Values from experiment

composition, source, unit cell volume [Å³]
"Zr9S2 (I41/amd, 88 atoms per cell, diffraction)", experimental, 1827
"In3Pd2 (D5_13 type, P-3m1, Z = 1)", experimental, 97.74